| crystal | symmetry | case | lab value | functional | result |
|---|---|---|---|---|---|
| LuCd2 | #191 | - | - | DFT (r2SCAN) | formation energy -0.3 eV per atom |
| α-ZnP2O6 | - | - | volume = 11.31 Å³/atom (diffraction) | DFT (r2SCAN) | volume 11 Å³ per atom |
| Fe5O7 | #8 | - | - | DFT (HSE06) | band gap of the HSE06 run from which G0W0 starts 0.82 eV |
| SrGa2 | #191 | - | - | MACE-MPA-0 (machine-learned potential) | volume 26 Å³ per atom |
| TaVMoC2 | #160 | - | - | PET-OMat-S (machine-learned potential) | elastic constant C44 114.6 GPa; Poisson's ratio (Hill average) 0.286; longitudinal speed of sound in a polycrystal 6.494 km/s; transverse speed of sound in a polycrystal 3.558 km/s; elastic Debye temperature 522.3 K |
| TaC2 | P6/mmm | on the lattice of TaB2 | - | DFT (PBEsol) | density of states within about 0.2 eV of the Fermi level 0.480 states/eV per atom; mean Fermi velocity 7.951 10⁵ m/s |
| rosiaite-type SrSb2O6 | - | - | volume = 14.35 Å³/atom (294 K, diffraction) | DFT (PBEsol) | volume 15 Å³ per atom |
| Rh3Ru/Ru/Pt(111) | - | - | - | VASP (RPBE) | d-band centre -1.82 eV; lowest exchange energy with the second layer 0.18 eV; height of OH above the scaling line -0.18 eV; overpotential of oxygen reduction 1.57 V |
| Rh5Cd2In37 | #89 | wavelength: 633, thickness: 10 | - | DFT (r2SCAN) | least plasma energy over polarisations 1.94 eV; ratio of the second-greatest to the greatest of the three principal plasma energies 1; reflectance at 633 nm 72 %; plasmonic quality −ε1/ε2 at 633 nm 0.73; lightness L* 87; redness a* 1 |
| zinc-blende GaP | #216 | biaxial ε∥ = -0.8%, (001) plane | unstrained GaP (zincblende, F-43m): electron mass = 0.35 m_e (X minimum) | DFT (PBE) | electron effective mass 0.31 electron masses |
| P4Se2S2 | C2/c | - | - | r²SCAN+D4 | formation energy -0.1 eV per atom |
| Ba2CuSbF2 | #194 | - | - | DFT (r2SCAN) | formation energy -2.5 eV per atom |
| ordered Hg0.25Cd0.75S0.75Se0.25 | #156 | - | - | Stillinger-Weber (force field) | lowest optical phonon at the zone centre (negative if imaginary) 46.91 cm⁻¹ |
| Zn3Al2Sb2Te3 | #44 | - | - | hybrid DFT (HSE06) | calculated band gap 2.2 eV |
| MoPt | #51 | biaxial ε∥ = +1.5%, (010) plane | - | MACE-MPA-0 (machine-learned potential) | energy relative to the unstrained cell 11.41 meV/atom; mean in-plane stress, positive in tension 7.738 GPa |
| PbLuO2F | #62 | - | - | hybrid DFT (HSE06) | calculated band gap 3.8 eV |